Computed values

formula & symmetry & system & theory & remark & result & lab value \\
\hline
CuSe3Br & Pmna & - & GGA-PBE & - & modulus of elasticity in shear (isotropic) 7.69 GPa; Young's modulus (isotropic average) 20.1 GPa; aggregate Poisson's ratio 0.303; second-order elastic constant C$_{11}$ 65.4 GPa; second-order elastic constant C$_{12}$ 9.5 GPa; second-order elastic constant C$_{13}$ 15.2 GPa & - \\
PdAuSb2 & - & (10-10) film, about 15 Å thick, with Bi for the outermost Sb & HSE & - & near-Fermi-level density of states (DOS, window half-width ≈ 0.2 eV) 0.361 states/eV per atom & - \\
intermetallic ScZrRuIr & F$\bar{4}$3m & - & GGA-PBEsol & - & near-Fermi-level density of states (DOS, window half-width ≈ 0.2 eV) 0.258 states/eV per atom & - \\
cubic antiperovskite SnCa$_{3}$O & - & - & r²SCAN & - & ρ 3.79 g/cm^3; ΔE vs. competing phases -60 meV atom⁻¹; cohesive energy of the solid 4.28 eV/atom & - \\
Ba$_{6}$P$_{2}$TeBr$_{3}$ & C2/m & - & r²SCAN+rVV10 & - & volume 37.5 Å^3/atom & - \\
MnCo2Zn & Imm2 & - & r²SCAN & - & magnetization 1.65 T; spin polarization at the Fermi level -22 % & - \\
InSb2Te4 & - & sheet, two layers, turned 180°, Te over Te & r²SCAN+D3(BJ) & - & cell parameter a 4.285 Å; mean nearest-neighbour (NN) spacing 3.027 Å; out-of-plane distance between the outermost atoms 25.83 Å; centre-to-centre interlayer spacing 14.84 Å & - \\
intermetallic Cu$_{2}$Au$_{3}$Al$_{2}$ & C2/m & - & r²SCAN & - & average Bader charge of Cu -0.35 e; average Bader charge of Au -0.91 e; average Bader charge of Al 1.72 e & - \\
indium tantalum oxide (InTa$_{7}$O$_{19}$) & P$\bar{6}$c2 & - & r²SCAN+rVV10 & - & volume 12.2 Å^3/atom & - \\
CoLa$_{2}$GeO$_{6}$ & P2$_{1}$/c & temperature: 600 K & r²SCAN+U & - & lattice thermal conductivity along the a axis 2.7 W m-1 K-1; phonon thermal conductivity along b 2.2 W m-1 K-1; lattice thermal conductivity along the c axis 2.4 W m-1 K-1 & - \\
Sn$_{5}$Ge$_{3}$O$_{8}$ & P4mm & P4mm-ordered, unlike-pair fraction 33% & SCAN & doubtful: it includes the strain energy of another functional's geometry & formation enthalpy -1.26 eV/atom & - \\
palladium phosphide (Pd$_{5}$P) & C2/m & - & r²SCAN & - & theoretical bandgap energy 0.00 eV & - \\
C$_{18}$H$_{17}$BrOTi & P$\bar{1}$ & - & r²SCAN+rVV10 & - & hole eff. mass (12° from [1$\bar{1}$1]) 19 m_0; hole eff. mass (18° from [110]) 30 m_0 & - \\
intermetallic MgPd$_{5}$Al$_{2}$ & Pbam & - & r²SCAN & - & per-atom electron population of the occupied Pd(4d) states 9.4; band center ε_4d − E$_{F}$ of occupied Pd states -3.37 eV; per-atom electron population of the occupied Al(3p) states 2.1; band center ε_3p − E$_{F}$ of occupied Al states -4.05 eV & - \\
zirconium copper antimonide (Zr$_{2}$CuSb$_{3}$) & P$\bar{4}$m2 & (100) surface plane, outermost layer ZrCuSb, subsurface ZrSb$_{2}$ & r²SCAN & - & work function 4.21 eV & - \\
Fr3MoS4 & Pmmn & - & r²SCAN+rVV10 & - & intraband plasma frequency 0.61 eV; root-mean-square Fermi velocity 1.23 ×10⁵ m/s; ρλ 181 ×10⁻¹⁶ Ω m²; lowest Drude plasma frequency 0.34 eV; largest principal value of ω$_{p}$ 0.85 eV; resistivity scaling figure of merit ρλ for the best axis 104 ×10⁻¹⁶ Ω m² & - \\
intermetallic YNiIn$_{2}$ & Cmcm & - & r²SCAN & - & λ$_{ep}$ 0.26; proportion of the total e-ph coupling strength λ carried by the three lowest-lying branches 21 %; superconducting transition temperature 0.00 K; T$_{c}$ (anisotropic) 0.00 K; phonon-enhanced Sommerfeld coefficient 4.8 mJ/(K² mol of formula units); D(E$_{F}$) including both spins 0.40 per eV per atom & - \\
intermetallic Ti$_{6}$AgAl & P$\bar{6}$m2 & - & PET-OMat-S (machine-learned potential) & - & volume 17.0 Å^3/atom & - \\
intermetallic CaYCuAl & F$\bar{4}$3m & - & PET-OMat-S (machine-learned potential) & - & wavenumber of the lowest-lying optical phonon at the Brillouin zone centre (negative if imaginary) 77.26 cm⁻¹ & - \\
strontium palladium copper silicide (Sr$_{2}$Pd$_{4}$CuSi$_{3}$) & P$\bar{4}$m2 & - & r²SCAN & - & real relative permittivity (n² − k²) at 633 nm -8.6; ε$_{2}$ at 633 nm 10 & - \\
Ti5Rh4In & P4/mmm & - & r²SCAN & - & incompressibility 159 GPa & - \\
zircon (ZrSiO$_{4}$) & - & - & rVV10 & - & second-order elastic constant C$_{33}$ 435 GPa; second-order elastic constant C$_{44}$ 101 GPa; second-order elastic constant C$_{66}$ 45.5 GPa & C33 489.6 GPa (zircon), C44 113.1 GPa (single crystal, 295 K, adiabatic), C66 48.2 GPa (zircon) \\
CsP$_{2}$AtO$_{8}$ & C2/m & - & r²SCAN & - & per-atom electron population of the occupied Cs(5p) states 6.0; cesium 5p band centre (filled states only, valence band top at zero) -5.35 eV; per-atom electron population of the occupied P(3p) states 1.1; phosphorus 3p band centre (filled states only, valence band top at zero) -4.90 eV; per-atom electron population of the occupied At(6p) states 1.9; astatine 6p band centre (filled states only, valence band top at zero) -7.04 eV & - \\
scheelite-type BaWO4 & I41/a & +1.2% shear strain between [110] and [001] & HSE & - & wavenumber of the lowest-lying optical phonon at the Brillouin zone centre (negative if imaginary) 64.57 cm⁻¹ & - \\
intermetallic HfZr$_{6}$Al & P4/mmm & - & r²SCAN & - & volume 22.1 Å^3/atom & - \\
intermetallic PaRu$_{2}$ & Cmmm & - & r²SCAN & - & volume 17.4 Å^3/atom & - \\
scandium indium selenide (ScInSe$_{2}$) & P6$_{3}$/mmc & - & HSE03 & - & electron effective mass 0.37 m_0 & - \\
SrGa2Se4 & I422 & - & r²SCAN+rVV10 & - & electric field gradient (EFG) V$_{zz}$ at strontium nuclei 1.57 ×10²¹ V/m²; electric field gradient asymmetry η at the strontium nucleus 0.00; magnitude of C$_{Q}$(Sr) 11.6 MHz; highest ν$_{NQR}$(Sr) 1.93 MHz; electric field gradient (EFG) V$_{zz}$ at gallium nuclei 1.27 ×10²¹ V/m²; electric field gradient asymmetry η at the gallium nucleus 0.92 & - \\
barium neptunium sulfide (Ba$_{2}$NpS$_{6}$) & P4$_{2}$/nmc & - & r²SCAN+rVV10 & - & valence band effective density of states N$_{v}$ at 300 K 4.2e+19 cm⁻³; VB1–VB2 splitting in the spin channel of the VBM 0.00 eV; splitting between the highest spin-up and highest spin-down valence states 0.26 eV & - \\
Ag3GeSe2S2 & C2 & - & r²SCAN & - & nearest-neighbour Ge–S distance 2.24 Å; nearest-neighbour Ge–Se distance 2.38 Å; nearest-neighbour Ag–S distance 2.49 Å & - \\
cobalt iron aluminum oxide (CoFeAlO$_{4}$) & P4$_{1}$22 & - & r²SCAN+U & - & formation enthalpy -2.21 eV/atom & - \\
intermetallic V$_{5}$Ru & Cmmm & biaxially strained by +1.5% in the (100) plane, cell otherwise fixed & PET-OMAD-S (machine-learned potential) & - & strain-induced change in total energy 7.747 meV atom⁻¹; average in-plane stress (tensile positive) 6.243 GPa & - \\